Calculated properties

Sr₂AlH₄I₃ (space group P2₁) by PBEsol ΔSCF, scaled to measurement -> estimated energy of the first Ce³⁺ 4f–5d absorption band 2.95 eV